Within DD-PBE0, rhombohedral Mg$_6$SeTe$_5$ in R3 is found to have a calculated minimum direct energy gap of 3.515 eV.
monoclinic Cs$_3$RbAu$_2$P$_2$ in Pm was studied in r²SCAN0, where its calculated minimum direct energy gap equals 2.269 eV.
GaAl2B2P5 in R3m (on the lattice of GaAl2B2As5) was studied in sX-LDA, where its calculated minimum direct energy gap equals 1.118 eV.
MgHgBe2Te4 in P3m1 was studied in DD-r²SCANH, where its calculated minimum direct energy gap equals 1.882 eV.
The (10$\bar{1}$0) surface of rhombohedral thorium nitride fluoride in R$\bar{3}$m (3.4 Å film) was studied in HSE06, where its calculated minimum direct energy gap equals 2.340 eV. In experiments on bulk ThNF (R-3m), the band gap is 3.0 eV (approximate experimental value).
tetragonal Cu$_2$ZnZrSe$_4$ in I$\bar{4}$2m was studied in HSE06, where its calculated minimum direct energy gap equals 1.821 eV.
rhombohedral MgCdSSe in R3m (+0.75% uniaxial strain along [0001]) was studied in r²SCAN+D4, where its calculated minimum direct energy gap equals 1.726 eV.
rhombohedral Mg$_2$HgZn$_2$S$_5$ in R3m was studied in vdW-DF3-opt2, where its calculated minimum direct energy gap equals 1.044 eV.